When α-N (Pa-3) is calculated with r2SCAN+rVV10 shifted to the HSE06 gap, the long-wavelength refractive index is 1.35, the optical dielectric constant is 1.82, the n at 589 nm is 1.36, the Abbe number V$_{d}$ is 81, the photon energy hν at the 1 per micron onset of direct absorption is 9.97 eV and the computed optical absorption onset relative to E$_{g}$ is 0.33 eV. Measurements on it find an electronic permittivity of 1.51 (11 K, THz pulsed spectroscopy and FTIR). Measurements on N2 (Pa-3) find a refractive index of 1.22 (film, at 632.8 nm, 20 K). When Bi3O2(AsO4)2 (P-1) is calculated with r2SCAN shifted to the HSE06 gap, the long-wavelength refractive index is 2.14, the optical dielectric constant is 4.59, the n at 589 nm is 2.35, the Δn(λ → ∞) is 0.178, the 589 nm birefringence is 0.404 and the photon energy hν at the 1 per micron onset of direct absorption is 2.20 eV. We ran r2SCAN+U+rVV10 shifted to the HSE06 gap on MnPdBr6 (C2/m) and found that its long-wavelength refractive index is 3.03, its optical dielectric constant is 9.17, its n at 589 nm is 3.34, its Δn(λ → ∞) is 0.708, its 589 nm birefringence is 1.035 and its photon energy hν at the 1 per micron onset of direct absorption is 1.18 eV. When Br4 Cl1 Li1 Pb2 (#12) is calculated with r2SCAN shifted to the HSE06 gap + spin-orbit coupling, the long-wavelength refractive index is 2.32, the optical dielectric constant is 5.39, the n at 589 nm is 2.47, the Δn(λ → ∞) is 0.057, the 589 nm birefringence is 0.072 and the Abbe number V$_{d}$ is 12.